What is the first electron affinity of manganese? It is zero or negative, since the atom doesn't bind an extra electron. The first electron affinity of the iron atom is 15 kJ/mol. The first electron affinity of the cobalt atom is 64 kJ/mol. The measured first electron affinity of nickel is 112 kJ/mol. Copper has a first electron affinity of 119 kJ/mol. Zinc has no positive first electron affinity: its atomic anion is unbound.